Simulation summary

Cu3AsS4 (Pmn21) by r2SCAN shifted to the HSE06 gap => calculated absorption onset relative to the band gap 0.03 eV, photon energy hν at the 10 per micron onset of direct absorption 1.52 eV, 589 nm absorption coefficient due to k-conserving transitions 21 per μm, maximum theoretical PV efficiency for a 0.5-micrometer-thick absorber (direct absorption only) 30.1 %
Sr$_2$Au$_4$Ga$_3$Si (P$\bar{4}$m2) by r2SCAN => electric field gradient V$_{zz}$ at Sr 1.24 ×10²¹ V/m², Sr-site field-gradient asymmetry parameter 0.60, unsigned quadrupole coupling constant (QCC) of Sr 9.15 MHz, max. NQR freq. (Sr) 1.48 MHz, electric field gradient V$_{zz}$ at Si -2.40 ×10²¹ V/m², Si-site field-gradient asymmetry parameter 0.00
Ta$_2$Mn$_3$Fe (P6$_3$/mmc) by r2SCAN (remark: metallic, and in good metals electrons carry most of the heat) => ratio of bulk modulus to shear modulus 1.47, longitudinal elastic wave velocity (v$_l$) 5.17 km/s, transverse sound velocity 3.09 km/s, average sound velocity 3.42 km/s, Debye temperature (Θ$_D$) 427 K, lower limit of lattice thermal conductivity 1.1 W m⁻¹ K⁻¹
Ca5Ta4O15 (P-3c1) by r2SCAN => shortest Ta–O distance 1.88 Å, shortest Ca–O distance 2.39 Å
Ca$_4$IrO$_6$ (R$\bar{3}$c), Ba at the Ca position (6-fold site), 1 of 16 replaced by r2SCAN => total magnetization of the cell 4 μB, maximum local spin moment 0.629 μB
MgNiFe4O8 (C2/m) by HSE06 => calculated smallest direct band-gap energy E$_g$,dir 3.19 eV; vs lab value: MgNiFe4O8 (alloy, Fd-3m): band gap 1.92 eV (nanostructure, UV-visible spectroscopy)
CsScZnF$_6$ (P312) by PBEsol => mean atomic volume 18 Å³/atom
HfZrRu2Sb2 (P-4m2), +2.4% uniaxial strain along [110] by r2SCAN => mean lateral strain ε$_{lat}$ -0.764 %
chalcopyrite copper aluminum ditelluride, hole carriers by HSE06 + SOC => S at carrier concentration 1e+18 cm⁻³ and T = 900 K 623 μV/K, S at carrier concentration 1e+19 cm⁻³ and T = 900 K 426 μV/K, S at carrier concentration 1e+20 cm⁻³ and T = 900 K 238 μV/K, S at carrier concentration 1e+21 cm⁻³ and T = 900 K 98 μV/K
wittichenite BiCu$_3$S$_3$ by PBEsol, harmonic, on the crystal relaxed again in that (remark: relaxed again to a volume 9% smaller than its ground state's) => ω$_{max}$(Γ) with LO-TO splitting 357 cm⁻¹
LaLuCu$_2$O$_2$Se$_2$ (P4mm), (100) plane strained biaxially by +1% by PBEsol (remark: doubtful) => static relative permittivity 22
Ca$_2$Ir$_2$Zn$_3$Ga (Cm) by r2SCAN => CIELAB lightness L* 82, CIE a* -2, CIELAB b* (+ yellow, − blue) 3, C* 3
Y8CN3S3 (R-3m) by r2SCAN => elastic shear modulus 75.0 GPa, Young's modulus 184 GPa, Poisson's ratio 0.23, density ρ 5.07 g/cm³, bulk modulus 112 GPa, universal anisotropy 0.09
K$_2$(ClF$_4$)(HF$_2$) (P$\bar{1}$) by r2SCAN => electric field gradient V$_{zz}$ at K 1.90 ×10²¹ V/m², K-site field-gradient asymmetry parameter 0.09, unsigned quadrupole coupling constant (QCC) of K 2.76 MHz, max. NQR freq. (K) 1.38 MHz, electric field gradient V$_{zz}$ at H 0.75 ×10²¹ V/m², H-site field-gradient asymmetry parameter 0.18
dibarium silicide (Ba$_2$Si) (Pnma) by r2SCAN + SOC (remark: The undoped crystal's own electrons and holes change the coefficient by 10 μV/K or more up to 10¹⁸ per cm³ at 300 K, up to 10¹⁹ at 600 K and up to 10²⁰ at 900 K, and the second set's often at heavier doping and lower temperature too. Those values, of which some even have their sign reversed, hang on the gap, and on giving electrons and holes the same relaxation time. r2SCAN usually makes a gap too narrow. HSE06 gives these bands a gap of 0.32 eV) => intrinsic thermopower at room temperature -38 μV/K, intrinsic thermopower at 600 K -18 μV/K
Au$_5$Sn (C2) by PBEsol => mean atomic volume 18 Å³/atom; vs lab value: Au5Sn (R32): volume 17.88 Å³/atom (diffraction)